Simulation summary

When MgTiCu2 (Fm-3m, #225) is calculated with r2SCAN meta-GGA, the average linear CTE at room temperature is 13.25 ×10⁻⁶ K⁻¹, the macroscopic Grüneisen parameter at room temperature is 1.670, the constant-pressure heat capacity at room temperature is 95.72 J/(mol K) and the S_298.15 is 126.28 J/(mol K).

When HgY (Pm-3m, #221) is calculated with PET-OMAD-S (machine-learned potential), the average linear CTE at room temperature is 16.16 ×10⁻⁶ K⁻¹, the macroscopic Grüneisen parameter at room temperature is 1.964, the constant-pressure heat capacity at room temperature is 50.48 J/(mol K) and the S_298.15 is 100.34 J/(mol K).

We ran r2SCAN meta-GGA on NbMo (Pm-3m, #221) and found that its average linear CTE at room temperature is 5.717 ×10⁻⁶ K⁻¹, its macroscopic Grüneisen parameter at room temperature is 1.654, its constant-pressure heat capacity at room temperature is 47.66 J/(mol K) and its S_298.15 is 58.92 J/(mol K).

When In4BiP3 (P-43m, #215) is calculated with DFT (PBEsol), the average linear CTE at room temperature is 4.912 ×10⁻⁶ K⁻¹, the macroscopic Grüneisen parameter at room temperature is 0.598, the constant-pressure heat capacity at room temperature is 186.56 J/(mol K) and the S_298.15 is 298.00 J/(mol K).

When rock salt barium selenide (BaSe) (Fm-3m, #225) is calculated with r2SCAN meta-GGA, the average linear CTE at room temperature is 13.63 ×10⁻⁶ K⁻¹, the macroscopic Grüneisen parameter at room temperature is 1.435, the constant-pressure heat capacity at room temperature is 49.80 J/(mol K) and the S_298.15 is 91.16 J/(mol K). Measurements on it find a standard entropy of 89.6 J/(mol K) (298 K).

When HfThSi2O8 (I-4m2, #119) is calculated with r2SCAN meta-GGA, the average linear CTE at room temperature is 2.912 ×10⁻⁶ K⁻¹, the macroscopic Grüneisen parameter at room temperature is 0.734, the constant-pressure heat capacity at room temperature is 206.3 J/(mol K) and the S_298.15 is 199.3 J/(mol K).

We ran r2SCAN meta-GGA on rock salt magnesium selenide (MgSe) (Fm-3m, #225) and found that its average linear CTE at room temperature is 16.86 ×10⁻⁶ K⁻¹, its macroscopic Grüneisen parameter at room temperature is 1.777, its constant-pressure heat capacity at room temperature is 48.26 J/(mol K) and its S_298.15 is 65.26 J/(mol K). In the lab, it shows a heat capacity of 47.98 J/(mol K) (rock salt, 298 K) and a standard entropy of 62.76 J/(mol K) (rock salt, 298 K).

When Cu2PdSn (P4/mmm, #123) is calculated with PET-OMAD-S (machine-learned potential), the average linear CTE at room temperature is 20.26 ×10⁻⁶ K⁻¹, the macroscopic Grüneisen parameter at room temperature is 2.873, the constant-pressure heat capacity at room temperature is 101.64 J/(mol K) and the S_298.15 is 161.04 J/(mol K).

When HfZr3C4 (Pm-3m, #221) is calculated with DFT (PBEsol), the average linear CTE at room temperature is 5.426 ×10⁻⁶ K⁻¹, the macroscopic Grüneisen parameter at room temperature is 1.587, the constant-pressure heat capacity at room temperature is 151.52 J/(mol K) and the S_298.15 is 136.88 J/(mol K).

We ran PET-OMAD-S (machine-learned potential) on RuAl (R-3m) and found that its average linear CTE at room temperature is 8.258 ×10⁻⁶ K⁻¹, its macroscopic Grüneisen parameter at room temperature is 1.810, its constant-pressure heat capacity at room temperature is 44.98 J/(mol K) and its S_298.15 is 51.48 J/(mol K).

When In3GaN4 (P-43m) is calculated with r2SCAN meta-GGA, the average linear CTE at room temperature is 3.839 ×10⁻⁶ K⁻¹, the macroscopic Grüneisen parameter at room temperature is 0.798, the constant-pressure heat capacity at room temperature is 152.88 J/(mol K) and the S_298.15 is 166.96 J/(mol K).

We ran PET-OMAD-S (machine-learned potential) on rock salt lithium bromide (LiBr) and found that its average linear CTE at room temperature is 38.47 ×10⁻⁶ K⁻¹, its macroscopic Grüneisen parameter at room temperature is 1.738, its constant-pressure heat capacity at room temperature is 49.96 J/(mol K) and its S_298.15 is 72.42 J/(mol K). As measured, LiBr (Fm-3m) has a linear thermal expansion coefficient of 49.8 10⁻⁶/K (293 K), a Grüneisen parameter of 1.88 (NaCl structure, 298 K, thermodynamic), a heat capacity of 49.8 J/(mol K) (298 K) and a standard entropy of 74.3 J/(mol K) (298 K).

We ran DFT (PBEsol) on Li4Al4Si3Ge (P-43m, #215) and found that its average linear CTE at room temperature is 11.87 ×10⁻⁶ K⁻¹, its macroscopic Grüneisen parameter at room temperature is 1.129, its constant-pressure heat capacity at room temperature is 257.6 J/(mol K) and its S_298.15 is 255.8 J/(mol K).

We ran PET-OMAD-S (machine-learned potential) on MgGePN (I212121, #24) and found that its average linear CTE at room temperature is 6.126 ×10⁻⁶ K⁻¹, its macroscopic Grüneisen parameter at room temperature is 0.764, its constant-pressure heat capacity at room temperature is 81.20 J/(mol K) and its S_298.15 is 86.24 J/(mol K).

We ran DFT (PBEsol) on Mg3CdSe4 (Cm, #8) and found that its average linear CTE at room temperature is 3.315 ×10⁻⁶ K⁻¹, its macroscopic Grüneisen parameter at room temperature is 0.335, its constant-pressure heat capacity at room temperature is 186.40 J/(mol K) and its S_298.15 is 288.00 J/(mol K).

When AgAlTe2 (I-42d) is calculated with PET-OMAD-S (machine-learned potential), the average linear CTE at room temperature is 5.927 ×10⁻⁶ K⁻¹, the macroscopic Grüneisen parameter at room temperature is 0.646, the constant-pressure heat capacity at room temperature is 94.76 J/(mol K) and the S_298.15 is 167.28 J/(mol K).

We ran DFT (PBEsol) on B2 PdAl (Pm-3m) and found that its average linear CTE at room temperature is 13.24 ×10⁻⁶ K⁻¹, its macroscopic Grüneisen parameter at room temperature is 2.480, its constant-pressure heat capacity at room temperature is 48.02 J/(mol K) and its S_298.15 is 65.60 J/(mol K).

When NaLi5 (P-62m, #189) is calculated with PET-OMAD-S (machine-learned potential), the average linear CTE at room temperature is 30.01 ×10⁻⁶ K⁻¹, the macroscopic Grüneisen parameter at room temperature is 0.633, the constant-pressure heat capacity at room temperature is 141.36 J/(mol K) and the S_298.15 is 184.38 J/(mol K).

We ran DFT (PBEsol) on zinc blende SiGe (at p = 3 GPa) and found that its average linear CTE at room temperature is 2.951 ×10⁻⁶ K⁻¹, its macroscopic Grüneisen parameter at room temperature is 0.484, its constant-pressure heat capacity at room temperature is 42.68 J/(mol K) and its S_298.15 is 50.46 J/(mol K).

When Ti4IrPt3Ge4 (P-43m) is calculated with r2SCAN meta-GGA, the average linear CTE at room temperature is 7.023 ×10⁻⁶ K⁻¹, the macroscopic Grüneisen parameter at room temperature is 1.600, the constant-pressure heat capacity at room temperature is 285.4 J/(mol K) and the S_298.15 is 372.7 J/(mol K).

We ran DFT (PBEsol) on HfZrC2 (P4/mmm, #123) and found that its average linear CTE at room temperature is 5.410 ×10⁻⁶ K⁻¹, its macroscopic Grüneisen parameter at room temperature is 1.595, its constant-pressure heat capacity at room temperature is 75.72 J/(mol K) and its S_298.15 is 71.48 J/(mol K).

We ran DFT (PBEsol) on VIr3 (Pm-3m, #221) and found that its average linear CTE at room temperature is 6.554 ×10⁻⁶ K⁻¹, its macroscopic Grüneisen parameter at room temperature is 2.409, its constant-pressure heat capacity at room temperature is 97.36 J/(mol K) and its S_298.15 is 130.40 J/(mol K).

We ran DFT-LDA on rock salt yttrium phosphide (YP) and found that its average linear CTE at room temperature is 8.498 ×10⁻⁶ K⁻¹, its macroscopic Grüneisen parameter at room temperature is 1.407, its constant-pressure heat capacity at room temperature is 45.72 J/(mol K) and its S_298.15 is 53.72 J/(mol K).

We ran DFT (PBEsol) on delta1-molybdenum mononitride (MoN) and found that its average linear CTE at room temperature is 6.746 ×10⁻⁶ K⁻¹, its macroscopic Grüneisen parameter at room temperature is 2.243, its constant-pressure heat capacity at room temperature is 41.10 J/(mol K) and its S_298.15 is 37.96 J/(mol K).

We ran DFT (PBEsol) on NaLi3H4 (Pm-3m, #221) (remark: doubtful) and found that its average linear CTE at room temperature is 38.31 ×10⁻⁶ K⁻¹, its macroscopic Grüneisen parameter at room temperature is 1.377, its constant-pressure heat capacity at room temperature is 131.68 J/(mol K) and its S_298.15 is 106.00 J/(mol K).

When zircon-type yttrium phosphate (YPO4) is calculated with r2SCAN meta-GGA, the average linear CTE at room temperature is 4.476 ×10⁻⁶ K⁻¹, the CTE perpendicular to c at room temperature is 4.308 ×10⁻⁶ K⁻¹, the linear expansion coefficient α_∥c at room temperature is 4.811 ×10⁻⁶ K⁻¹, the macroscopic Grüneisen parameter at room temperature is 0.857, the constant-pressure heat capacity at room temperature is 98.94 J/(mol K) and the S_298.15 is 90.84 J/(mol K). In the lab, it shows a linear thermal expansion coefficient of 6.2 10⁻⁶/K (zircon, 293 to 1273 K, dilatometer), a linear thermal expansion coefficient of 5.7 10⁻⁶/K (zircon, 298 to 1273 K, dilatometer), a linear thermal expansion coefficient of 6 10⁻⁶/K (zircon, along c, 293 to 1293 K, high-temperature XRD), a heat capacity of 103.81 J/(mol K) (298 K) and a standard entropy of 93.84 J/(mol K) (298.15 K, experimental value quoted from Gavrichev et al. 2010).

When RuPdAl2 (P4/mmm, #123) is calculated with DFT (PBEsol), the average linear CTE at room temperature is 9.027 ×10⁻⁶ K⁻¹, the macroscopic Grüneisen parameter at room temperature is 1.954, the constant-pressure heat capacity at room temperature is 91.28 J/(mol K) and the S_298.15 is 102.72 J/(mol K).

When ScPd (Pm-3m, #221) is calculated with PET-OMAD-S (machine-learned potential), the average linear CTE at room temperature is 15.04 ×10⁻⁶ K⁻¹, the macroscopic Grüneisen parameter at room temperature is 2.237, the constant-pressure heat capacity at room temperature is 49.22 J/(mol K) and the S_298.15 is 78.38 J/(mol K).

When OsRuSe4 (P21/c, #14) is calculated with r2SCAN meta-GGA, the average linear CTE at room temperature is 7.022 ×10⁻⁶ K⁻¹, the macroscopic Grüneisen parameter at room temperature is 1.581, the constant-pressure heat capacity at room temperature is 139.26 J/(mol K) and the S_298.15 is 166.20 J/(mol K).

We ran DFT-LDA on rock salt tin selenide (SnSe) and found that its average linear CTE at room temperature is 17.88 ×10⁻⁶ K⁻¹, its macroscopic Grüneisen parameter at room temperature is 2.177, its constant-pressure heat capacity at room temperature is 50.64 J/(mol K) and its S_298.15 is 91.62 J/(mol K). Experimentally, SnSe (Pnma) has a standard entropy of 89.5 J/(mol K) (298.15 K). Experimentally, SnSe (α, Pnma) has a heat capacity of 51.9 J/(mol K) (298.15 K, assessed from calorimetry).

We ran PET-OMAD-S (machine-learned potential) on L10 PdCu (P4/mmm, #123) and found that its average linear CTE at room temperature is 14.20 ×10⁻⁶ K⁻¹, its macroscopic Grüneisen parameter at room temperature is 2.363, its constant-pressure heat capacity at room temperature is 48.78 J/(mol K) and its S_298.15 is 70.38 J/(mol K).

We ran PET-OMAD-S (machine-learned potential) on chalcopyrite magnesium germanium arsenide (MgGeAs2) and found that its average linear CTE at room temperature is 5.320 ×10⁻⁶ K⁻¹, its macroscopic Grüneisen parameter at room temperature is 0.558, its constant-pressure heat capacity at room temperature is 92.64 J/(mol K) and its S_298.15 is 133.96 J/(mol K).